DFT results

With r2SCAN shifted to the HSE06 gap, we obtain for rhombohedral PuLa3Cs3O8 (space group R-3m, rhombohedral) a zero-frequency electronic refractive index of 1.82, an ε_∞ of 3.33, a refractive index at 589 nm of 1.86, a birefringence in the long-wavelength limit of 0.102, an optical anisotropy Δn (589 nm) of 0.113 and a V-number of 37.

With r²SCAN, we obtain for monoclinic NbMnLa2O6 (space group P2_1/c, monoclinic) a volume of 13.3 Å3/atom.

Calculations on melt-quenched amorphous Si0.81B0.19OxNy (N/(N+O) = 0.5) with r2SCAN+rVV10 (remark: a learned potential made the glass) yield a material density of 2.482 g/cm^3, a Young's modulus (Y) of 124.848 GPa, an average number of nearest neighbors per cation of 3.774, an avg. bond length of 1.651 Å and a per-atom formation energy of -1.841 eV per atom.

Calculations on hexagonal ScB3F12 (space group P6_3/m, hexagonal) with r²SCAN yield a scandium electric field gradient (V_zz) of -3.14 ×10²¹ V/m², a η_Q(Sc) of 0.00, a Sc quadrupolar coupling magnitude of 16.7 MHz, a highest ν_NQR(Sc) of 3.58 MHz, a boron electric field gradient (V_zz) of -1.14 ×10²¹ V/m² and a η_Q(B) of 0.43.

Calculations on monoclinic AuBiRbCl6 (space group C2, monoclinic) with r2SCAN+rVV10 yield a magnitude of m_s(Au) with SOC of 0.44 Bohr magnetons.

Calculations on ZnGa2Te2Se2 (space group P1) with r²SCAN yield a refractive index n for polarisation along θ = 90° from z, φ = −177° from x of 2.792, a refractive index n for polarisation along θ = 56° from z, φ = 93° from x of 2.799 and a refractive index n for polarisation along θ = 34° from z, φ = −87° from x of 2.912.

With r2SCAN shifted to the HSE06 gap, we obtain for monoclinic RhNiRbS3 (space group P2_1/m, monoclinic) an index of refraction at 18° to the a-axis for a wavelength of 589 nm of 2.63, a n_b(589 nm) of 3.99 and a n(589 nm) at 44° from c of 4.37.

Measurements on Pd (Fm-3m) find a volume of 14.71 Å³/atom (diffraction). Calculations on body-centered cubic palladium with r²SCAN yield a volume of 15.1 Å3/atom.

Calculations on tetragonal CmSF (space group P4/nmm, tetragonal) with r²SCAN yield a m* of holes parallel to the (001) plane of 0.51 m0 and a hole eff. mass (c direction) of 13 m0.

With r2SCAN+rVV10, we obtain for rhombohedral Sb4Te2S (space group R-3m, rhombohedral) an absorption cross section per particle volume (C_abs/V) for a small sphere immersed in water, 400 to 700 nm of 7.3 μm²/μm³ and an absorption cross section per particle volume (C_abs/V) for a small sphere immersed in water, 700 to 1350 nm of 2.0 μm²/μm³.

Calculations on the (001) surface of BiGaO3 (space group Pcca) (19.8 Å film) with HSE06 yield a surface electron affinity (EA) of 2.38 eV.

Calculations on Li2MgHgI6 (space group R3) with r2SCAN+rVV10 yield a magnesium electric field gradient (V_zz) of 0.52 ×10²¹ V/m², a η_Q(Mg) of 0.00, a Mg quadrupolar coupling magnitude of 2.51 MHz and a highest ν_NQR(Mg) of 0.753 MHz.

With r²SCAN, we obtain for tetragonal AuPd9Te2 (space group P4/mmm, tetragonal) a 4d orbital population per Pd atom (occupied states) of 9.3, a barycentre of the filled part of the Pd 4d band referenced to the Fermi energy of -2.61 eV, a 5d orbital population per Au atom (occupied states) of 9.7, a barycentre of the filled part of the Au 5d band referenced to the Fermi energy of -4.07 eV, a 5s orbital population per Te atom (occupied states) of 1.8 and a barycentre of the filled part of the Te 5s band referenced to the Fermi energy of -12.49 eV.

With r2SCAN+rVV10, we obtain for orthorhombic Hg2AuRh3Y2 (space group Pmmm, orthorhombic) a volume of 18.1 Å3/atom.

With r2SCAN with HSE06 band edges, we obtain for a beryllium contact on zinc oxide (0001) (remark: this method failed its lab check) a barrier height Φ_Bn of -0.47 eV and a barrier height Φ_Bp of 2.97 eV.

Calculations on FePdTeO6 (space group P42nm) with HSE06 yield a max. abs. magnetic moment per Fe atom (within atomic spheres) of 4.02 Bohr magnetons and a max. abs. magnetic moment per Pd atom (within atomic spheres) of 0.55 Bohr magnetons.

Calculations on hexagonal Al3IrMg3Ge2 (space group P-62m, hexagonal) with r²SCAN yield a formation energy per atom of -0.43 eV per atom.

Calculations on tetragonal Fe2BaSi2 (space group I4/mmm, tetragonal) with r²SCAN yield a largest magnetic moment from the spin density integrated over an atomic sphere of 2.19 Bohr magnetons.

With r²SCAN, we obtain for orthorhombic RhGaMgO4 (space group Imma, orthorhombic) an α_e of 0.996, an electron-polaron binding energy E_b of 73 meV, a m*_pol (electron) of 0.65 m0, a Fröhlich coupling constant α for holes of 1.85, a hole polaron binding energy of 137 meV and an effective mass of the hole polaron of 2.7 m0.

Calculations on trigonal CrPbKCl6 (space group P312, trigonal) with r2SCAN+U+rVV10 yield a splitting between the top valence band and the next same-spin band of 0.06 eV.

With LDA, we obtain for tetragonal NaScTe2 (space group P-42_1m, tetragonal) (using the ScAgTe2 cell parameters) a softest optical mode frequency at q = 0 (negative if unstable) of -72.53 cm⁻¹.

With HSE06, we obtain for monoclinic antimony thiophosphate (space group P2_1/m, monoclinic) a calculated bandgap energy of 2.01 eV.

With r2SCAN+rVV10, we obtain for RbTmHgTe3 (space group Cmcm) (remark: 4f levels left out) a calculated bandgap energy of 1.22 eV.

Calculations on a silica(100) [I-42d]/rhombohedral KTbS2(10-14) junction with r2SCAN+rVV10 yield a shortest distance across the interface of 2.13 Å.

Experiment gives PtTe2 (P-3m1) a formation enthalpy of -14 kcal/mol, or -0.202 eV/atom (298 K). With rev-vdW-DF2, we obtain for orthorhombic platinum ditelluride (space group Pnma, orthorhombic) a formation energy per atom of -0.32 eV per atom.

In experiments on CeSb (Fm-3m), the band gap is 0 eV (a metal, no gap). With HSE06, we obtain for NaCl-type cerium monoantimonide a calculated bandgap energy of 0.00 eV.

Calculations on hexagonal ULa3O6Cl3 (space group P6_3/m, hexagonal) with r²SCAN yield an energy above the convex hull of 0.0 meV/atom, a crystal binding energy relative to isolated atoms of 6.39 eV per atom, a D_calc of 6.38 g/cm^3 and a formation enthalpy with spin-orbit coupling of -3.478 eV per atom.

With r2SCAN+rVV10, we obtain for a cubic zinc telluride (110)/tetragonal copper zinc germanium sulfide (110) junction an interfacial work of separation of 0.65 J/m², a shortest distance across the interface of 2.35 Å and a dipole potential step across the interface of -0.09 eV.

Calculations on electrons in the conduction band of cubic HfMgF6 (space group Fm-3m, cubic) with r2SCAN + SOC (remark: The electrons are so heavy that they may hop rather than move in bands, which the calculation assumes) yield a Seebeck coefficient at 300 K and a carrier concentration of 1e+18 cm⁻³ of -828 uV/K, a Seebeck coefficient at 300 K and a carrier concentration of 1e+19 cm⁻³ of -630 uV/K, a Seebeck coefficient at 300 K and a carrier concentration of 1e+20 cm⁻³ of -432 uV/K and a Seebeck coefficient at 300 K and a carrier concentration of 1e+21 cm⁻³ of -238 uV/K.

Calculations on the H_i defect in triclinic ordered Hf0.25Ti0.75O2 (space group P-1, triclinic) with r2SCAN with HSE06 band edges yield a PL band width W(300 K) for hole capture by the 0 state of 0.52 eV.

With r2SCAN+U, we obtain for a chemically disordered alloy of Zn0.25Mn0.75V2O4 (space group I4_1/a, tetragonal) a volume of 11.0 Å3/atom.

With r2SCAN+rVV10, we obtain for monoclinic BaTeSe4 (space group C2/c, monoclinic) a calculated fundamental gap including spin–orbit effects of 0.00 eV.